{"compound": "Na2Y(CO3)F3", "space_group": "Pbca", "method": "r2SCAN", "average Bader charge of Na [e]": 0.90, "average Bader charge of Y [e]": 2.37, "average Bader charge of C [e]": 2.37, "average Bader charge of O [e]": -1.34, "average Bader charge of F [e]": -0.84}
{"compound": "HfZrMnRh", "space_group": "F-43m", "method": "r2SCAN", "bare Drude plasma energy [eV]": 2.79, "lowest plasmon energy ħω_pl [eV]": 13.31, "percentage of solar radiation absorbed by an opaque slab [%]": 42, "luminous transmittance T_lum for a 10 nm thin film [%]": 20, "absorptive part ε_2 of the interband dielectric function averaged from 800 to 2500 nm": 42}
{"compound": "Ni8N", "space_group": "Fm-3m", "method": "PBEsol+DMFT", "maximum dynamically screened moment of a d shell in the paramagnetic state [Bohr magnetons]": 0.577, "maximum equal-time d-shell moment [Bohr magnetons]": 1.061, "m*/m_band": 2.434}
{"compound": "Sr2GeO4", "space_group": "Fddd", "system": "Tb(Sr), growth conditions giving the lowest defect formation energy", "method": "r²SCAN with HSE06 band edges", "formation energy ΔE_f with the Fermi level at the center of the bandgap [eV]": -0.37}
{"compound": "Hf2NiGa3", "space_group": "R-3m", "method": "HSE06", "mean atomic volume [A^3/atom]": 16}
{"compound": "SrAg2CuF6", "space_group": "P2_1/c", "method": "r2SCAN", "N_v at room temperature [cm^-3]": 7.5e+20, "splitting between the top valence band and the next same-spin band [eV]": 0.00, "magnitude of the VBM offset between spin channels [eV]": 0.20}
{"compound": "AgIn0.367Al0.633O2", "space_group": "R-3m", "system": "random alloy", "method": "HSE06", "theoretical E_g (with SOC) [eV]": 2.32, "theoretical min. direct E_g (sampled k-points) [eV]": 4.23, "theoretical bandgap bowing coefficient b [eV]": 0.22}
{"compound": "MgHg2S3", "space_group": "Imm2", "method": "r²SCAN+rVV10", "percent change in lattice parameter a per 1% change in volume": 0.31, "percentage b-axis strain at 1% volumetric strain": 0.32, "percent c-axis strain at 1% volumetric strain": 0.37}
{"compound": "CaFeSi2", "space_group": "P2_1/m", "method": "r2SCAN", "magnon bandwidth [meV]": 262, "max. magnon speed [km s⁻¹]": 60}
{"compound": "Na3CeSb2Te6", "space_group": "C2/m", "method": "r²SCAN+rVV10", "ΔE_hull [meV per atom]": 8, "cohesion energy [eV atom⁻¹]": 3.23, "mass density [g/cm^3]": 5.27, "DFT+SOC formation energy [eV atom⁻¹]": -0.855}
{"compound": "Na2Ce2USe6", "space_group": "C2/m", "method": "r²SCAN+rVV10", "spontaneous magnetization [T]": 0.073}
{"compound": "Y2Cu4ZnSi3", "space_group": "P-4m2", "method": "r2SCAN", "optical reflectivity R at 450 nm [%]": 44, "optical reflectivity R at 550 nm [%]": 41, "optical reflectivity R at 633 nm [%]": 49, "optical reflectivity R at 650 nm [%]": 49}
{"compound": "(010) CrZrTaC3 surface", "space_group": "Imm2", "system": "8.9-Å-thick slab", "method": "rVV10", "magnetic moment [μB/atom]": 0.3}
{"compound": "NiPtAl2", "space_group": "P4/mmm", "system": "with the lattice vectors of RhPtAl2", "method": "vdW-DF", "magnetic moment [μB/atom]": 0.0}
{"compound": "CsTlUBr6", "space_group": "P-31c", "method": "r²SCAN+U", "Br-site V_zz [×10²¹ V/m²]": 8.84, "quadrupole asymmetry parameter for bromine": 0.62, "magnitude of the Br quadrupole coupling constant [MHz]": 66.0, "highest nuclear quadrupole resonance frequency of bromine [MHz]": 35.1}
{"compound": "Sn3Si4C3", "space_group": "R3m", "system": "(0001) in-plane biaxial strain of +1%", "method": "PBEsol", "mean atomic volume [A^3/atom]": 18}
{"compound": "Rb2LiVCl6", "space_group": "C2/m", "method": "r²SCAN+U", "ΔE_hull [meV per atom]": 0.0, "mass density [g/cm^3]": 2.92}
{"compound": "CrSi2-type NbGe2", "method": "OFR2", "mean density of states in a window of roughly ±0.2 eV centred on E_F [states/eV per atom]": 0.402}
{"compound": "CuPdVO6", "space_group": "P2_12_12", "method": "r2SCAN", "mass density [g/cm^3]": 5.87, "cohesion energy [eV atom⁻¹]": 4.51, "density of states at the Fermi level [per eV per atom]": 0.168}
{"compound": "β-GaAlO3", "system": "O(i)", "method": "r²SCAN with HSE06 band edges", "no. of unpaired e⁻ (charge +1)": 1, "no. of unpaired e⁻ (charge 0)": 0.00, "no. of unpaired e⁻ (charge -2)": 0.00}
{"compound": "Tl5AtF8", "space_group": "I-4", "method": "r2SCAN", "ΔE_hull [meV per atom]": 26, "mass density [g/cm^3]": 7.65, "DFT+SOC formation energy [eV atom⁻¹]": -1.773}
{"compound": "BaSr3Sb2O", "space_group": "I4mm", "method": "r²SCAN with spin–orbit coupling", "valence-band spin splitting Δ_v [meV]": 0.00, "spin-splitting energy ΔE (CB) [meV]": 0.00}
{"compound": "MgCu2Ge", "space_group": "P63/mmc", "method": "r2SCAN", "mean atomic volume [A^3/atom]": 15}
{"compound": "amorphous Si69Y31 oxynitride with 20% N", "method": "r²SCAN with HSE06's shift", "remark": "a learned potential made the glass", "theoretical Tauc gap energy E_T [eV]": 5.489, "n(633 nm)": 1.768}
{"compound": "half-Heusler TaPtGa", "method": "r²SCAN with spin–orbit coupling", "remark": "The undoped crystal's own electrons and holes change the coefficient by 10 μV/K or more up to 10¹⁸ per cm³ at 900 K, and the second set's often at heavier doping and lower temperature too. Those values hang on the gap, and on giving electrons and holes the same relaxation time. HSE06 gives these bands a gap of 1.49 eV", "number density of carriers of each sign without doping at 600 K [cm^-3]": 2.3e+15, "number density of carriers of each sign without doping at 900 K [cm^-3]": 1.8e+17}
{"compound": "Ba3P6O6N8", "space_group": "P-3", "method": "r2SCAN", "mean atomic volume [A^3/atom]": 13, "measured": "volume 13.03 Å³/atom (297 K, diffraction)"}
{"compound": "NaCl-type LaBi(100)/orthorhombic CsCuO(010) stack", "method": "r²SCAN+rVV10", "shortest interatomic distance across the interface [Å]": 2.32, "potential step due to the interface dipole [eV]": 3.33}
{"compound": "Y3InTe2", "space_group": "Immm", "method": "r²SCAN+rVV10", "bulk modulus [GPa]": 61}
{"compound": "cubic SrS(100)/orthorhombic Sr3P4(010) stack", "method": "r²SCAN+rVV10", "ideal work of separation [J m⁻²]": 0.48, "shortest interatomic distance across the interface [Å]": 3.01, "potential step due to the interface dipole [eV]": -0.05}
{"compound": "Ba2ZnO3", "space_group": "C2/c", "system": "Al(Zn), growth conditions giving the lowest defect formation energy", "method": "r²SCAN with HSE06 band edges", "formation energy in the +1 charge state with the Fermi level at the valence band maximum [eV]": -2.74}
{"compound": "Ga2PSe", "space_group": "R3m", "method": "r²SCAN+rVV10", "magnetic moment [μB/atom]": 0.0}
{"compound": "Sc3SnN", "space_group": "Cmmm", "system": "119Sn Mössbauer spectrum", "method": "r2SCAN", "isomer shift (IS) at the Sn site relative to CaSnO3 or SnO2 [mm/s]": 1.70, "electric quadrupole splitting at the tin nucleus [mm/s]": -0.59, "Sn-site V_zz [×10²¹ V/m²]": 6.94, "quadrupole asymmetry parameter for tin": 0.40}